Within r²SCAN+U, AgCoF₈Ni₂ (No. 65) is found to have a site moments (Ag) of 0.49 μB, a site moments (Ni) of -1.73 μB and a site moments (Co) of 2.73 μB.
Within r²SCAN, C₄HfZr₅ (No. 12) is found to have a plasma frequency of 2.33 eV, a rms Fermi velocity of 2.92 ×10⁵ m/s, a resistivity times mean free path of 30.1 ×10⁻¹⁶ Ω m², a lowest plasma frequency of 1.66 eV, a highest plasma frequency of 3.12 eV and a resistivity times mean free path along best axis of 18.3 ×10⁻¹⁶ Ω m².
Electron carriers in h-MgO was studied in r²SCAN with spin–orbit coupling, where its Seebeck coefficient at 600 K (doping 1e+18 per cm³) equals -458 μV/K, its Seebeck coefficient at 600 K (doping 1e+19 per cm³) equals -264 μV/K and its Seebeck coefficient at 600 K (doping 1e+20 per cm³) equals -100 μV/K.
Within r²SCAN, ScNiAu2 (I-4m2) is found to have an interband ε2 (0.5 eV) of 6.7, an interband ε2 (0.75 eV) of 8.0, an interband ε2 (1 eV) of 11, an interband ε2 (1.25 eV) of 22, an interband ε2 (1.5 eV) of 27 and an interband ε2 (2 eV) of 27.
MnV₄W (No. 216) was studied in MACE-MPA-0 (machine-learned potential), where its bulk modulus equals 153 GPa.
Within HSE, CdCu₂Se₂SiTe₂ (No. 5) is found to have a theoretical least direct gap of 1.36 eV and a theoretical band gap with spin-orbit coupling of 1.24 eV.
Ag2InF6 (P42/mnm) was studied in r²SCAN, where its states at the Fermi level per eV per atom of its element (Ag 4d) equals 1.01, its states at the Fermi level per eV per atom of its element (In 5s) equals 0.009, its states at the Fermi level per eV per atom of its element (In 5p) equals 0.015 and its states at the Fermi level per eV per atom of its element (F 2p) equals 0.13.
A neutral missing hafnium atom in CHfZr (No. 156) (27-atom cell) was studied in mBEEF, where its density of states within about 0.4 eV of the Fermi level equals 0.704 states/eV per atom.
Within r²SCAN, Ca6O5F (C2/m) is found to have an absorption of a small sphere in water (400 to 700 nm) of 2.2 μm²/μm³ and an absorption of a small sphere in water (700 to 1350 nm) of 43 μm²/μm³.
Within r²SCAN, GaPt₂Sr₂ (No. 71) is found to have a unscreened plasma energy of free electrons of 3.99 eV, a least unscreened plasma energy over polarisations of 2.04 eV, a lowest plasmon of 10.67 eV, a plasmonic quality −ε1/ε2 at 633 nm of 0.33, a sunlight absorbed by an opaque piece of 44 % and a daylight through a 10 nm film of 43 %.
Ga2SeS2 (Imm2) was studied in GGA-PBEsol, where its highest zone-centre vibration of the computed cell equals 337.3 cm⁻¹.
Ca12Cu5In (Immm) was studied in r²SCAN, where its plasma frequency equals 2.00 eV, its rms Fermi velocity equals 2.64 ×10⁵ m/s, its resistivity times mean free path equals 35.9 ×10⁻¹⁶ Ω m², its lowest plasma frequency equals 1.81 eV, its highest plasma frequency equals 2.18 eV and its resistivity times mean free path along best axis equals 31.7 ×10⁻¹⁶ Ω m².
Within r²SCAN, O₂Si (No. 122) is found to have a lowest optical phonon at the zone centre (negative if imaginary) of 142.2 cm⁻¹, a mean lattice thermal conductivity at 300 K of 13.78 W/(m K), a lattice thermal conductivity across the c axis at 300 K of 14.35 W/(m K), a lattice thermal conductivity along the c axis at 300 K of 12.66 W/(m K) and a mean lattice thermal conductivity at 300 K with a single isotope of each element of 13.81 W/(m K). Experimentally, O2Si (P3221) has a thermal conductivity of 12.1 W/(m K) (along c, 295 K, lock-in micro-thermography). Experimentally, O2Si (amorphous, fused quartz) has a thermal conductivity of 1.38 W/(m K) (300 K). Experimentally, O2Si (quartz, P3121) has a thermal conductivity of 6.7 W/(m K) (single crystal, in the basal plane, 298 K).
Within SevenNet-0+D3(BJ) (machine-learned potential), Al₃In₂N₅ (No. 160) is found to have a volume of 12.5 Å³/atom.
Within HSE, BaI₆K₂Sn (No. 146) (at 1 GPa) is found to have a change in volume of -6.327 %.
Within HISS, Se₂SnTe₂Zn₂ (No. 3) is found to have a volume of 28.7 Å³/atom.